compound; space group; system; functional; V/N [Å^3/atom]; expt.
cubic double perovskite Sr2AlTaO6; -; +0.5% (110) biaxial strain; PET-OMAD-S (machine-learned potential); 11.8; -
orthorhombic Zr2Co2Ni; Immm, no. 71; -; DFT (PBEsol); 14.6; -
hexagonal Sc3Pt2Ga3; P-62m, no. 189; -; r2SCAN meta-GGA; 18.2; -
orthorhombic TlAgHg2F8; Pmmm, no. 47; -; r2SCAN meta-GGA; 14.2; -
La2ZnRuO6; R-3; -; r2SCAN meta-GGA; 12.4; -
GdLaSn2O7; Fd-3m, no. 227; random mixed crystal; r2SCAN meta-GGA; 13.5; -
rhombohedral RuRh2Co; R-3m, no. 166; -; r2SCAN meta-GGA; 13.1; -
orthorhombic WMoRuPt; Pmmm, no. 47; -; HISS; 14.5; -
In5Se5Br; Pmn21; -; r2SCAN+rVV10; 26.8; volume = 26.48 Å³/atom (diffraction)
triclinic Sn2GeOsS4; P1, no. 1; -; r2SCAN meta-GGA; 21.6; -
tetragonal HoPd2Ge2; I4/mmm, no. 139; -; r2SCAN meta-GGA; 18.0; volume = 17.78 Å³/atom (diffraction)
Cu15Sn16Br; R-3m; -; r2SCAN+rVV10; 19.1; -
Mn7F16; R-3; -; r2SCAN+U; 13.6; -
monoclinic RbCu2S3; C2/m, no. 12; -; r2SCANh; 21.8; -
Cu2In2Sn; C2/c; -; r2SCAN meta-GGA; 20.2; -
tetragonal AgNa2VSe4; I-42m, no. 121; -; DFT (PBEsol); 23.9; -
rhombohedral SrIn2SnO6; R-3, no. 148; -; SevenNet-0 (machine-learned potential); 16.0; -
Er4GeTe3; Cmmm; -; r2SCAN meta-GGA; 27.5; -
orthorhombic La2AlSi2; Immm, no. 71; -; OFR2; 23.1; -
rhombohedral CsBiCl6; R-3m, no. 166; -; PET-MAD-S 1.6 (machine-learned potential); 34.8; -
rhombohedral Ga4P3N; R3m, no. 160; -; PET-OMAD-S (machine-learned potential); 17.8; -
tetragonal InAl2NAs2; I-4m2, no. 119; +1% (001) biaxial strain; r2SCAN meta-GGA; 19.2; -
In2GaAlP4; I-4; -; MS-B86bl; 23.2; -
tetragonal ZnPaMo2O8; I-4, no. 82; -; r2SCAN+U; 11.3; -